Simulation summary

ordered Hf₀.₂₅Zr₀.₇₅O₂ [P1, No. 1] | DFT (r2SCAN) | ρ 6.841 g/cc | average distance from each atom to its closest neighbor 2.084 angstrom | cell length a 5.144 angstrom | unit cell dimension b 5.215 angstrom | c-axis lattice parameter 5.321 angstrom | mean Hf–neighbor distance (7 nearest neighbors) 2.148 angstrom
SiSe₂ [P2₁/c, No. 14], Sb_Se (site 2 of 4), 1 in every 16 substituted | rVV10 | theoretical max. energy gap near EF 0.843 eV | theoretical highest occupied to lowest unoccupied eigenvalue gap 0.191 eV; vs measured: undoped SiSe2 (phase not stated): band gap 2.4 eV
sodium cobalt manganese oxide Na₂Co₂MnO₆ [C2/m, No. 12] | r2SCAN+U | NN Mn–O separation 1.90 angstrom | NN Co–O separation 1.91 angstrom | NN Na–O separation 2.34 angstrom
lanthanum sulfide La₂S₃ [Pnma, No. 62], calculated at 300 K | r2SCAN+rVV10 | lattice thermal conductivity (κl) along [100] 2.6 W m-1 K-1 | b-axis lattice thermal conductivity 3.9 W m-1 K-1 | lattice thermal conductivity κl in the c direction 2.1 W m-1 K-1; vs measured: La2S3 (phase not stated): thermal conductivity 2.3 W/(m K) (293 K); La2S3 (γ, Th3P4-defect structure, I-43d): thermal conductivity 2.3 W/(m K)
Ca2AlRhO6 [P21/c] | DFT (r2SCAN) | bulk modulus B 188 GPa
intermetallic NiRhAl₂(102) [P4/mmm, No. 123], sites: 1 | RPA, on RPBE's structures | RPA adsorption energy of H -0.42 eV
AlCr5Se8 [F-43m] | DFT (r2SCAN) | electron occupation of the 3p subshell per aluminum atom 1.6 | electron occupation of the 3d subshell per chromium atom 4.7 | mean energy of the filled chromium 3d states measured from the valence band edge -2.32 eV | electron occupation of the 4p subshell per selenium atom 4.7 | mean energy of the filled selenium 4p states measured from the valence band edge -3.46 eV
PTlF6 [R-3] | HSE06+BSE | Eb^exc of the direct-exciton ground state 2.415 eV | first bright exciton energy EX 5.532 eV | 589 nm refractive index with excitonic contributions included 1.516
intermetallic MnPd₁₂Ag₃ [P4/mmm, No. 123] | DFT (r2SCAN) | average net Bader charge per Mn atom 0.99 e | average net Bader charge per Pd atom -0.12 e | average net Bader charge per Ag atom 0.16 e
scheelite NbLaO₄, uniaxial [001] strain of -1.5% | GW (G0W0@HSE06) | theoretical minimum direct band gap 6.474 eV; vs measured: unstrained NbLaO4 (monoclinic fergusonite, C2/c): band gap 4.35 eV (powder, UV-vis diffuse reflectance)
calcium zinc germanide Ca₂Zn₃Ge [Pmc2₁, No. 26] | hybrid DFT (HSE06) (remark: doubtful: it includes the strain energy of another functional's geometry) | enthalpy of formation -0.4 eV atom⁻¹
quadruple perovskite Fe₄Cu₃LaO₁₂ | r2SCAN+U | theoretical minimum direct band gap 1.04 eV